First-principles data

Formula	Symmetry	System	lab value	Method	Remark	Result
Mn2AlPb	I4mm, #107	-	-	PET-OMat-S (machine-learned potential)	-	bulk modulus K 48 GPa
CeP5	P21/m	-	-	DFT (r2SCAN)	-	enthalpy of formation -0.65 eV/atom
Ti3ZnC	Pm-3m, #221	-	-	DFT (r2SCAN)	-	resistivity temperature coefficient α at 300 K 0.40 % per K; volume resistivity at 77 K 3.4 μΩ·cm; 300 K resistivity of a 8 nm line along the most conductive of the three axes 48 μΩ·cm; current-weighted electron mean free path at 300 K 4.5 nm; Drude scattering time τ at 300 K 13 fs; κel at 300 K from the Wiedemann–Franz relation 23 W/(m·K)
titanium disulphide (TiS2)	R-3m, #166	-	TiS2 (CdI2 type, P-3m1): cohesive energy 326.2 kcal/mol; TiS2 (P-3m1): density 3.22 g/cm³ (approximate)	r2SCAN+rVV10	-	distance to the convex hull 5 meV atom⁻¹; cohesive energy per atom 5.20 eV/atom; calculated density 3.16 g/cc
LaScCu2Ge2	P-3m1, #164	-	-	DFT (r2SCAN)	-	resistivity–mean free path product along the worst axis 57.4 ×10⁻¹⁶ Ω m²
K3TaSe2S2	Fmm2, #42	-	-	r2SCAN+rVV10	-	distance to the convex hull 8 meV atom⁻¹; cohesive energy per atom 4.22 eV/atom; calculated density 3.59 g/cc; ΔHf (incl. SOC) -1.386 eV/atom
Re3Si	Pm-3n, #223	-	-	DFT (PBEsol)	without LO-TO splitting	highest phonon wavenumber at q = 0 (without LO–TO splitting) 303 cm^-1
baria (BaO)	P6_3/m, #176	-	-	r2SCAN+rVV10	-	Ba 5p orbital occupancy per atom 6.0; occupied Ba 5p band center relative to the valence band maximum -10.97 eV; O 2p orbital occupancy per atom 5.4; occupied O 2p band center relative to the valence band maximum -1.00 eV
Cu3SbS4	P-43m, #215	-	Cu3SbS4 (I-42m): volume 19.55 Å³/atom (diffraction)	HISS	-	mean atomic volume 19.5 Å3/atom
InP/Hg0.5Mg0.5S0.875Se0.125 on InP(110)	-	-	-	HSE06 + SOC	this method failed a lab check: barrier for electrons	conduction band offset Ec(Hg0.5Mg0.5S0.875Se0.125) − Ec(InP) -0.204 eV
SnGe4Te5	R3m, #160	temperature: 600, bands: hse06, carriers: holes, doping: 19	-	strained cells' levels (r2SCAN, without spin-orbit coupling)	-	DP constant for holes 4.1 eV
Si3N4 glass	-	point defect Zn_{Si}	-	hybrid DFT (HSE06)	this method failed its lab check in oxides; a learned potential made the glass; the carrier often lies away from the defect	standard deviation of the (0/-1) trap level above EV among sites 0.23 eV; standard deviation of the (0/-2) trap level above EV among sites 0.22 eV